Simulation summary

With r²SCAN, we obtain for the (114) face of Pd<sub>2</sub>Pt<sub>5</sub>Zn [I4/mmm, #139] (remark: on (114), next to Pt) a r²SCAN barrier height ΔE‡ for dissociating adsorbed H<sub>2</sub>S of 0.07 eV and a r²SCAN transition state energy for dissociative chemisorption of H<sub>2</sub>S of -0.798 eV.

Calculations on the (130) face of Pb<sub>3</sub>Bi<sub>2</sub>Te<sub>6</sub> [Cmcm, #63] with r2SCAN+rVV10 yield a surface energy σ of 0.37 J m-2.

Calculations on SnSi<sub>3</sub> [Pmn2<sub>1</sub>, #31] (on the lattice of GeSi3) with LDA yield a DOS within ~0.2 eV of E<sub>F</sub> of 0.038 states/eV per atom.

With r²SCAN, we obtain for 6R-calcium digermanide a spin polarization of the current (negative for minority spin) of 0.00 %, an ω<sub>p</sub>,min over all directions of 1.33 eV, a largest principal plasma frequency of 1.53 eV, a ρλ product of 105.5 10⁻¹⁶ Ω m², a resistivity–mean free path product along the most favorable axis of 93.6 10⁻¹⁶ Ω m² and a worst-axis ρλ product of 141.5 10⁻¹⁶ Ω m².

With r²SCAN, we obtain for MoCrAl<sub>3</sub>Si [P4mm, #99] a formation enthalpy of -0.20 eV atom⁻¹.

Calculations on V<sub>7</sub>O<sub>13</sub> [P1, #1] with r2SCAN+U yield a second-order elastic constant C<sub>45</sub> of 2.5 GPa, a second-order elastic constant C<sub>46</sub> of -9.4 GPa and a second-order elastic constant C<sub>56</sub> of 16.1 GPa.

With r2SCAN+D3(BJ), we obtain for NbVI6 [P-31m] (+0.75% uniaxial strain along [11-20]) a c of 6.514 Å, a ρ of 5.186 g/cm³, a mean nearest-neighbour distance of 2.801 Å, a shortest center-to-vertex distance in the Nb coordination polyhedron of 2.799 Å, a longest Nb bond length in the first coordination shell of 2.800 Å and a mean ε<sub>trans</sub> of -0.111 %.

With revPBE0, we obtain for Ag2Ga2S3Te [C2] (+1.5% biaxial strain in the (010) plane) a computed energy band gap of 2.59 eV.

With r2SCAN+rVV10, we obtain for I-42m Cu2CdGeSe4(001) on F-43m ZnSe(100) an ideal work of separation of 1.03 J m-2, a shortest interfacial contact distance of 2.37 Å and an interface dipole Δ of -0.627 eV.

With r²SCAN, we obtain for Ag<sub>5</sub>Au<sub>2</sub>Al [Pbam, #55] an Ag 4d partial density of states at the Fermi level per eV per Ag atom of 0.042, an Au 5d partial density of states at the Fermi level per eV per Au atom of 0.074 and an Al 3p partial density of states at the Fermi level per eV per Al atom of 0.45.

Calculations on r-boron nitride with r2SCAN+rVV10 shifted to the HSE06 gap yield a long-wavelength index of refraction of 1.94, an ε<sub>∞</sub> of 3.76, an index of refraction at 589 nm of 1.98, a zero-frequency electronic birefringence Δn(0) of 0.370, a birefringence at 589 nm of 0.400 and an Abbe no. of 35. Experimentally, BN (4-coordinated) has a refractive index of 2.117 (at 589 nm). Experimentally, BN (hexagonal layered (hBN), P63/mmc) has a size of the birefringence of 0.9 (single crystal, at 250 nm, optically negative, imaging spectroscopic ellipsometry). Experimentally, BN (zincblende, F-43m) has an electronic permittivity of 4.46 (300 K).

Calculations on Ba<sub>2</sub>MgMoO<sub>6</sub> [Fm-3m, #225] with r2SCAN+U yield a magnetization M of 0.00 μB per atom.

With r²SCAN, we obtain for La<sub>2</sub>NiPt<sub>3</sub>Ga<sub>4</sub> [P-4m2, #115] a D(E<sub>F</sub>) of 0.69 per eV per atom.

With PBEsol, we obtain for MgLaNi2Bi2 [P-3m1] a formation enthalpy of -0.40 eV atom⁻¹.

Calculations on p-type conduction in Bi<sub>2</sub>AsS<sub>2</sub> [C2/m, #12] with r2SCAN + SOC (remark: The undoped crystal's own electrons and holes change the coefficient by 10 μV/K or more up to 10¹⁹ per cm³ at 300 K, up to 10¹⁹ at 600 K and up to 10²⁰ at 900 K, and the second set's often at heavier doping and lower temperature too. Those values, of which some even have their sign reversed, hang on the gap, and on giving electrons and holes the same relaxation time. r2SCAN usually makes a gap too narrow. HSE06 gives these bands a gap of 0.12 eV) yield a maximum PF/τ at 300 K of 3.0 ×10¹⁰ W/(m K² s), a maximum PF/τ at 600 K of 5.1 ×10¹⁰ W/(m K² s) and a maximum PF/τ at 900 K of 8.7 ×10¹⁰ W/(m K² s).

Calculations on Ti<sub>3</sub>MoRu<sub>2</sub> [P4/mmm, #123] with r2SCAN+SOC yield an atomic volume of 14.8 Å^3/atom.

Calculations on CsNI [C2/m, #12] with r2SCAN+rVV10 yield a hull distance of 72 meV atom⁻¹, an atomisation energy per atom of 3.49 eV atom⁻¹, a ρ of 3.23 g/cm³ and an energy of formation including the spin-orbit interaction of -1.136 eV atom⁻¹.

Calculations on Mg3(BO3)F3 [P63/m] with r²SCAN yield a formation enthalpy of -3.34 eV atom⁻¹.

With HSE06, we obtain for SrHfPd<sub>2</sub> [P4/mmm, #123] an atomic volume of 22.0 Å^3/atom.

Calculations on Bi2FeSnO6 [No. 14] (at 300 K) with r2SCAN+U yield a median free path of the heat carriers of 11 nm, a median group speed of heat-conducting phonon modes of 2.1 km s⁻¹ and a τ<sub>median</sub> of heat-conducting phonons of 4.7 ps.

Calculations on amorphous H40N30B20Si10 at 2.261 g/cm³ with r2SCAN+rVV10 (remark: a learned potential made the glass; this method failed its lab check; its conductivities tend to be low) yield an Allen-Feldman thermal conductivity at 300 K of 0.984 W/mK and an α(300 K) of 0.454 mm²/s.

With r2SCAN+rVV10, we obtain for Na<sub>6</sub>MnSe<sub>4</sub> [P6<sub>3</sub>mc, #186] a main component V<sub>zz</sub> of the EFG tensor at Mn of 0.29 ×10²¹ V/m², an EFG asymmetry (Mn) of 0.01, an abs(C<sub>Q</sub>) for Mn of 2.32 MHz and a highest zero-field quadrupole resonance frequency of the Mn nuclei of 0.696 MHz.

Calculations on C<sub>2</sub>H<sub>14</sub>Cl<sub>2</sub>CuN<sub>10</sub>O<sub>14</sub> [P-1, #2] with HSE06 yield a magnitude of the largest Cu magnetic moment within atomic spheres of 0.73 μB.

Calculations on CsKBe<sub>2</sub>Br<sub>6</sub> [Cm, #8] with r²SCAN yield a softest optical mode frequency at q = 0 (negative if unstable) of 11.31 cm^-1, a mean high-frequency relative permittivity of 2.756 and a mean long-wavelength refractive index of 1.660.